First-principles data

PET-OMAD-S (machine-learned potential) gives monoclinic HfO2 (P21/c) a lowest optical phonon frequency at Γ (imaginary shown as negative) of 120.8 1/cm, an average linear thermal expansion coefficient at room temperature of 3.817 ppm/K, a Grüneisen constant γ at room temperature of 0.721, a molar heat capacity at constant pressure and 300 K of 57.21 J/(mol K) and an entropy S at T = 298.15 K of 56.31 J/(mol K). Measurements on it find a linear thermal expansion coefficient of 6.5 10⁻⁶/K (monoclinic, 273 to 673 K), a heat capacity of 60.3 J/(mol K) (298.15 K, evaluated compilation) and a standard entropy of 14.18 cal/(mol K) (monoclinic, 298 K).
GGA-PBEsol gives Ge (germanium) (P4<sub>2</sub>/mnm) a lowest optical phonon frequency at Γ (imaginary shown as negative) of 53.82 1/cm, an average linear thermal expansion coefficient at room temperature of 5.872 ppm/K, a Grüneisen constant γ at room temperature of 0.666, a molar heat capacity at constant pressure and 300 K of 23.27 J/(mol K) and an entropy S at T = 298.15 K of 33.12 J/(mol K). Measurements on Ge (Fd-3m) find a linear thermal expansion coefficient of 6.1 10⁻⁶/K (273 to 373 K) and a Grüneisen parameter of 0.785 (295 K, from compiled thermal expansion). Measurements on Ge (cubic, Fd-3m) find a standard entropy of 31.09 J/(mol K) (298.15 K). Measurements on Ge (diamond, Fd-3m) find a heat capacity of 22.5 J/(mol K) (273 to 373 K).
r²SCAN predicts that AuPO<sub>4</sub> (gold(III) phosphate) (C2/c) has a lowest optical phonon frequency at Γ (imaginary shown as negative) of 97.01 1/cm, a Grüneisen constant γ at room temperature of 0.231, a molar heat capacity at constant pressure and 300 K of 97.80 J/(mol K) and an entropy S at T = 298.15 K of 105.72 J/(mol K).
GGA-PBEsol predicts that GaAlO<sub>3</sub> (R3c) has a lowest optical phonon frequency at Γ (imaginary shown as negative) of 189.1 1/cm, an average linear thermal expansion coefficient at room temperature of 6.144 ppm/K, a Grüneisen constant γ at room temperature of 1.324, a molar heat capacity at constant pressure and 300 K of 88.10 J/(mol K) and an entropy S at T = 298.15 K of 68.00 J/(mol K).
PET-OMAD-S (machine-learned potential) predicts that TiPdGe (Pnma) has a lowest optical phonon frequency at Γ (imaginary shown as negative) of 89.32 1/cm, an average linear thermal expansion coefficient at room temperature of 10.21 ppm/K, a Grüneisen constant γ at room temperature of 1.882, a molar heat capacity at constant pressure and 300 K of 70.86 J/(mol K) and an entropy S at T = 298.15 K of 91.23 J/(mol K).